La2Al4O9 (lanthanum aluminum oxide) in Pbam
functional: r2SCAN+U ΔSCF, scaled to measurement
estimated E_abs (Ce³⁺, lowest 4f→5d): 2.62 eV

Gd3Al5O12 garnet
functional: r2SCAN+U ΔSCF, scaled to measurement
estimated E_abs (Ce³⁺, lowest 4f→5d): 2.52 eV

Y2Si3O3N4 in P-421m
functional: PBEsol ΔSCF, scaled to measurement
estimated E_abs (Ce³⁺, lowest 4f→5d): 2.84 eV

CaAl2SiO6 in P21/c
functional: r2SCAN+U ΔSCF, scaled to measurement
estimated E_abs (Ce³⁺, lowest 4f→5d): 3.65 eV

Sr4SiN4 in P-1
functional: r2SCAN+U ΔSCF, scaled to measurement
estimated E_abs (Ce³⁺, lowest 4f→5d): 1.34 eV